In6Se7 (P21/m), (10-1) surface, ending in Se over Se and In by r2SCAN+rVV10 => surface energy σ 0.48 J m⁻²
half-Heusler NiSnTh, (1 0 0) surface plane, outermost layer a half-occupied layer of Ni, subsurface ThSn by r2SCAN => surface energy σ 1.29 J m⁻²
BaLa2In2O7 (P42/mnm), In vacancy, in the growth that favours it most by r2SCAN with HSE06 band edges => defect formation energy ΔH_D,q (q = +3, E_F = E_V) 2.65 eV, defect formation energy ΔH_D,q (q = +2, E_F = E_V) 3.11 eV, defect formation energy ΔH_D,q (q = +1, E_F = E_V) 3.73 eV, defect formation energy ΔH_D,q (q = 0, E_F = E_V) 4.78 eV, defect formation energy ΔH_D,q (q = -1, E_F = E_V) 6.11 eV, defect formation energy ΔH_D,q (q = -2, E_F = E_V) 6.94 eV
AsNbO₅ (P4/n, No. 85), Pr_Nb center by r2SCAN with HSE06 band edges (remark: 4f levels left out) => double acceptor level (-/2-) above E_v 1.97 eV, double acceptor level (-/2-) below E_c 2.87 eV
C₁₆H₂₀Cl₂CuN₄O₁₀ (P1̄, No. 2) by r2SCAN+rVV10 => bulk modulus K 18 GPa
CaCu₂La₂Si₄Zn₂ (Immm, No. 71) by r2SCAN => unscreened plasma energy of the conduction electrons 2.74 eV, minimum unscreened plasma energy over polarizations 1.47 eV, energy of the lowest-lying plasmon 13.94 eV, solar absorptance of an opaque sample 49 %, daylight transmission at 10 nm thickness 22 %, spectral width of the hyperbolic regime 0.00 eV
Ca₄Ir₀.₇₅Pd₀.₂₅O₆ (R3̄c, No. 167), statistically disordered mixed crystal by HSE06 => calculated band gap E_g 1.42 eV
AlGePSr₂ (P2₁/m, No. 11), Mg_Al center by HSE06 => acceptor level (0/-) above E_v 0.00 eV, acceptor level (0/-) below E_c 0.68 eV
Mg(101̄0)–monolayer MoS₂ interface by r2SCAN+rVV10 => work per unit area to rigidly separate the interface 0.649 J m⁻², out-of-plane spacing between the 2D layer and the electrode 2.361 Å, contact work function 3.769 eV
As₃Ir₄La₂Sb (P4̄m2, No. 115) by r2SCAN => ε″ (interband, 3 eV) 12, ε″ (interband, 5 eV) 9.8
NaV11Ga8C4 (C2), no spin by r2SCAN => mean atomic volume 12.3 Å³ per atom
Si₂Sr₃Zn₄ (C2/m, No. 12) by SevenNet-0 (machine-learned potential) => bulk modulus K 39 GPa
BiSbZr₆ (Pm3̄, No. 200) by r2SCAN => DOS at E_F with SOC 1.36 per eV per atom
BaSSe₂ (P4̄2₁m, No. 113) by HSE06 + SOC => undoped Seebeck coefficient at 900 K in the density-of-states scattering model -1007 μV K⁻¹
Ag₂Cr₂PdS₆ (C2/m, No. 12), 300 K by r2SCAN => cubic force at classical thermal amplitudes (% of harmonic) 17, percentage contribution of four-phonon processes to the scattering of heat-carrying phonons 17, coherence contribution to lattice thermal conductivity in percent 2
S₆Sb₃Y (P2₁/m, No. 11) by r2SCAN+rVV10 => average Bader volume per Y atom 14.2 Å³, average Bader volume per Sb atom 23.2 Å³, average Bader volume per S atom 26.7 Å³
CsH₄I₃ (C2/m, No. 12) by r2SCAN+rVV10 shifted to the HSE06 gap => long-wavelength refractive index 2.14, ion-clamped dielectric constant 4.58, refractive index at a wavelength of 589 nm 2.60, long-wavelength refractive-index anisotropy 1.153, birefringence value (Δn) at λ = 589 nm 2.061, threshold energy for direct absorption of 1 per micrometer 2.59 eV
Mg₂S₃Sr (P3̄m1, No. 164), Mg_Sr center, growth conditions most conducive to defect formation by r2SCAN with HSE06 band edges => defect formation energy ΔH_D,q (q = +2, E_F = E_V) -0.57 eV, defect formation energy ΔH_D,q (q = +1, E_F = E_V) -0.32 eV, defect formation energy ΔH_D,q (q = 0, E_F = E_V) -0.01 eV
Al₂MgSe₂Te₂ (P1, No. 1) by r2SCAN+rVV10 => n-type DOS effective mass 0.62 m0, electron effective density of states (Nc) at 300 K 1.2e+19 per cm³, energy separation to the next conduction band 0.02 eV, hole eff. mass 1.2 m0, hole DOS effective mass 2.8 m0, effective valence band density of states (300 K) 1.2e+20 per cm³
BrCsO₃ (R3m, No. 160) by r2SCAN => mean atomic volume 20.2 Å³ per atom
AuNb₆Pd (Pm3̄, No. 200) by r2SCAN => bulk modulus K 196 GPa
Ag₆BaSe₄ (I4/mmm, No. 139) by r2SCAN => solar absorptance of an opaque sample 70 %, daylight transmission at 10 nm thickness 48 %, spectral width of the hyperbolic regime 0.00 eV, average interband ε₂ between 800 and 2500 nm 4.0
BiC₂GaZr₄ (P6̄m2, No. 187) by r2SCAN => 2p orbital population per C atom (occupied states) 3.3, carbon 2p band centre (filled states only, Fermi level at zero) -3.38 eV, 6s orbital population per Bi atom (occupied states) 1.7, bismuth 6s band centre (filled states only, Fermi level at zero) -11.80 eV, 6p orbital population per Bi atom (occupied states) 3.4, bismuth 6p band centre (filled states only, Fermi level at zero) -3.70 eV
CsCl-type RhY by r2SCAN => ε″ (interband, 0.5 eV) 79, ε″ (interband, 0.75 eV) 42, ε″ (interband, 1 eV) 33, ε″ (interband, 1.25 eV) 19, ε″ (interband, 1.5 eV) 14, ε″ (interband, 2 eV) 8.3
Ba₂Np₃Se₈ (C2/m, No. 12) by r2SCAN+rVV10 => mean atomic volume 34.2 Å³ per atom
C₁₃H₂₁ClO₄ (P1̄, No. 2) by r2SCAN+rVV10 shifted to the HSE06 gap => long-wavelength refractive index 1.60, ion-clamped dielectric constant 2.55, refractive index at a wavelength of 589 nm 1.61, long-wavelength refractive-index anisotropy 0.065, birefringence value (Δn) at λ = 589 nm 0.068, Abbe's number 64
MgO₆P₂ (C2/c, No. 15), Hᵢ center, growth conditions most conducive to defect formation by r2SCAN with HSE06 band edges => defect formation energy ΔH_D,q (q = +1, E_F = E_V) -2.45 eV, defect formation energy ΔH_D,q (q = -1, E_F = E_V) 6.53 eV
AgI₃Tl₂ (R3̄, No. 148) by r2SCAN+rVV10 => G 9.0 GPa, tensile modulus 23.8 GPa, ν 0.32, ρ 7.23 g cm⁻³, incompressibility K 22.2 GPa, universal anisotropy index (5G_V/G_R + K_V/K_R − 6) 0.44
Ag2HgSiSe3S (Cm) by a thermal average over PBEsol's bands (fitted to HSE06's, with spin-orbit coupling) => conductivity effective mass of holes from the HSE06 band structure 0.816 m0
CuSiF₆·4H₂O (P2₁/c, No. 14) by r2SCAN+rVV10 => G 19.1 GPa, tensile modulus 48.2 GPa, ν 0.26, ρ 2.75 g cm⁻³, incompressibility K 30.8 GPa, universal anisotropy index (5G_V/G_R + K_V/K_R − 6) 1.5; vs experiment: density = 2.56 g/cm³
Hf3TaS2Se6 (P2/m), neutral Hf vacancy (next to 4 S and 2 Se), 36-atom cell, from the pure elements by rVV10 (remark: doubtful: the cell, or its vacuum, may be too small for this result) => E_f 5.14 eV
ordered Zr₀.₅Ti₀.₅ (Amm2, No. 38) by r2SCAN => bulk modulus K 103 GPa; vs experiment: Zr0.5Ti0.5 (alloy, P63/mmc): bulk modulus = 93.4 GPa (298 K, ultrasonic sound velocities)